Calculated properties

Within DFT-r2SCAN, CuIrRh6 [P4/mmm, No. 123] is found to have a lightness in the CIE L*a*b* color space of 91, a CIELAB a* of 0.00, a b* value of 3 and a CIELAB chroma C* of 3. ZnIrHf [Cmcm, No. 63] was studied in DFT-r2SCAN, where its modulus of the zinc nuclear quadrupole coupling e²Qq/h equals 30.6 MHz and its highest ν_NQR(Zn) equals 9.05 MHz. Ga3Rh4La2Ge [P-4m2, No. 115] was studied in DFT-r2SCAN, where its DOS at the Fermi level equals 0.54 per eV per atom. Positive charge carriers (holes) in CdI2-type HfTe2 was studied in r2SCAN with spin–orbit coupling (remark: The undoped crystal's own electrons and holes change the coefficient by 10 μV/K or more up to 10²⁰ per cm³ at 300 K, up to 10²⁰ at 600 K and up to 10²¹ at 900 K, and the second set's often at heavier doping and lower temperature too. Those values, of which some even have their sign reversed, hang on the overlap, and on giving electrons and holes the same relaxation time. r2SCAN can close a real gap. HSE06 gives these bands no gap), where its S at carrier concentration 1e+18 cm⁻³ and T = 300 K equals -23 μV/K, its S at carrier concentration 1e+19 cm⁻³ and T = 300 K equals -23 μV/K, its S at carrier concentration 1e+20 cm⁻³ and T = 300 K equals -20 μV/K and its S at carrier concentration 1e+21 cm⁻³ and T = 300 K equals 15 μV/K. Sc6SiS5 [C2/m, No. 12] was studied in DFT-r2SCAN, where its incompressibility equals 98 GPa. MgScLa3 [C2/m, No. 12] was studied in DFT-r2SCAN, where its modulus of the magnesium nuclear quadrupole coupling e²Qq/h equals 3.50 MHz and its highest ν_NQR(Mg) equals 1.03 MHz. Within r2SCAN+rVV10, R3c Ag3AsSe3(11-20) on P42/mnm GeO2(110) is found to have an interfacial work of separation of 0.55 J m⁻², a shortest interatomic distance across the interface of 2.21 Å and an interface dipole of -0.90 eV. Within a model fitted to full electron-phonon transport (PBEsol, on bands fitted to HSE06's, with spin-orbit coupling), Ag2Ba3S4 [C2/m, No. 12] (remark: not converged) is found to have an optimal orientation-averaged p-type S²σ from a model fitted to full e-ph matrix elements of 2.0 μW/(cm K²). Within DFT-r2SCAN, MnFe3P2 [Pmc21] is found to have a (ρλ)_max (worst transport axis) of 26.9 ×10⁻¹⁶ Ω m² and a charge-current spin polarization P_j of -25 %. Hf2Al [I4/mmm] was studied in DFT-r2SCAN, where its mean density of states in a window of roughly ±0.2 eV centred on E_F equals 0.373 states/eV per atom, its average v_F equals 6.009 10⁵ m/s, its unscreened plasma energy averaged over polarisation directions equals 4.307 eV, its in-plane Drude plasma frequency equals 4.910 eV, its Drude ħω_p (c-axis component) equals 2.729 eV and its bulk resistivity × MFP, directional mean equals 17.08 10⁻¹⁶ Ω m². Within DFT-r2SCAN, V3W3N4 [P4mm] is found to have a mean density of states in a window of roughly ±0.4 eV centred on E_F of 0.470 states/eV per atom. La3Mg4Al2 [C2/m] was studied in DFT-r2SCAN, where its reflectivity at 450 nm equals 58 %, its reflectivity at 550 nm equals 62 %, its reflectivity at 633 nm equals 61 % and its reflectivity at 650 nm equals 61 %. Nb2Ta2Ti2C3 [C2/m, No. 12] (uniaxial [100] strain of +1.5%) was studied in optB88-vdW, where its calculated E_g equals 0.00 eV. Within DFT-r2SCAN, Pd2RhY5 [Pbam, No. 55] is found to have a ΔH_f of -0.69 eV atom⁻¹. Within DFT-r2SCAN, InLa3 [P6_3/mmc, No. 194] is found to have an average volume per atom of 33.0 Å³/atom. Measurements on InLa3 (Pm-3m) find a volume of 32.88 Å³/atom (diffraction). Within DFT-r2SCAN, Sn5Fe2La4 [P-1, No. 2] is found to have a DOS at the Fermi level of 0.42 per eV per atom. TcCoBi2O6 [C2/c, No. 15] was studied in r2SCAN+U, where its ΔH_f equals -1.46 eV atom⁻¹. Ca3AuZn3 [C2/m] was studied in DFT-r2SCAN, where its real part ε_1 of the complex permittivity for 633 nm light equals -10 and its imaginary part of the dielectric function at 633 nm equals 9.4. Zr3TiRh2 [P4/mmm] was studied in DFT-r2SCAN, where its net spin moment equals 0.00 μB per atom. V2N [I4_1/amd, No. 141] was studied in DFT-HSE06, where its mean density of states in a window of roughly ±0.2 eV centred on E_F equals 0.632 states/eV per atom. Ga2In2Tl2Te9 [P-4, No. 81] (temperature: 600, bands: hse06, carriers: electrons, doping: 19) was studied in AMSET without the carriers' screening of phonons (r2SCAN's bands fitted to HSE06's, with spin-orbit coupling), where its μ_n at 600 K from AMSET equals 35 cm²/Vs, its electron mobility μ_e at 600 K along the second-highest-mobility axis (AMSET) equals 32 cm²/Vs, its ratio of POP to total scattering rate for electrons in the pristine crystal at T = 600 K equals 98 %, its polar optical phonon scattering rate of electrons in the pure crystal at 600 K equals 165.2 per ps, its electron mobility at n = 10¹⁹ cm⁻³ and 600 K (AMSET) equals 32 cm²/Vs and its electron conductivity σ_n at 600 K (10¹⁹ electrons/cm³, AMSET) equals 51 S/cm. Within DFT-r2SCAN, a (110)-oriented surface of GaRhVTi [F-43m, No. 216] (8.6 Å thick) is found to have a nearest-neighbor distance averaged over all atoms of 2.561 Å, a slab thickness between the outermost nuclei of 6.727 Å and a shortest interatomic distance of 2.479 Å. CuPtYGe2 [I-4m2, No. 119] was studied in DFT-r2SCAN (remark: metallic, and in good metals electrons carry most of the heat), where its ratio of bulk modulus to shear modulus equals 2.80, its compressional wave velocity equals 4.46 km/s, its transverse elastic wave velocity v_t equals 2.19 km/s, its average sound velocity equals 2.46 km/s, its characteristic Debye temperature Θ equals 282 K and its amorphous limit of the lattice thermal conductivity equals 0.73 W/(m K). Within MACE-MPA-0 (machine-learned potential), Ti2VSi3C6 [P3m1, No. 156] is found to have an average volume per atom of 11.6 Å³/atom. the NdPdBi(110)/InP(110) heterojunction was studied in r2SCAN+rVV10 with HSE06 band edges (remark: 4f levels left out), where its barrier height for holes going from the film to the substrate equals 1.19 eV and its barrier height for electrons going from the substrate to the film equals 0.0213 eV. Within DFT-r2SCAN, AlY6Si2 [Immm, No. 71] is found to have an yttrium 4d density of states at the Fermi energy per eV per yttrium atom of 0.75, an aluminum 3p density of states at the Fermi energy per eV per aluminum atom of 0.20 and a silicon 3p density of states at the Fermi energy per eV per silicon atom of 0.14. Within DFT-r2SCAN, Ni2UB2C [I4/mmm, No. 139] is found to have a modulus of the boron nuclear quadrupole coupling e²Qq/h of 0.882 MHz, a highest ν_NQR(B) of 0.441 MHz, a V_zz at the C nucleus of -1.00 ×10²¹ V/m² and an EFG asymmetry parameter η at the C site of 0.45. Ru5Ge2Si3 [P4/mmm] was studied in DFT-r2SCAN, where its lattice parameter a equals 2.947 Å, its unit cell dimension c equals 14.82 Å, its calculated density equals 9.476 g/cm³ and its nearest-neighbor distance averaged over all atoms equals 2.543 Å. AgLa4Te2Se [P2/m, No. 10] was studied in r2SCAN+rVV10, where its Fermi-level DOS including spin-orbit effects equals 0.75 per eV per atom. Ru4Si3(010) on top of BaAl2O4(10-10) was studied in r2SCAN+rVV10 (remark: this method failed a lab check: work of separation), where its interfacial work of separation equals 1.47 J m⁻². RhPrGe [Pnma, No. 62] was studied in DFT-r2SCAN, where its unscreened free-electron (Drude) plasma energy equals 3.34 eV, its smallest eigenvalue of the unscreened plasma frequency tensor equals 3.01 eV, its lowest plasmon excitation energy equals 14.71 eV, its solar-weighted absorptance of an optically thick sample equals 45 %, its luminous transmittance of a 10 nm thick film equals 28 % and its width of the hyperbolic region equals 0.00 eV. Within r2SCAN shifted to the HSE06 gap, Pa2O4Te [R-3m] is found to have a calculated excess of the optical onset over the energy gap of 0.15 eV, an optical absorption edge at 10 μm⁻¹ (direct transitions only) of 0.83 eV, an α_dir(589 nm) of 27 per μm and an ideal solar cell efficiency η (thickness L = 0.5 μm, direct absorption) of 16.9 %.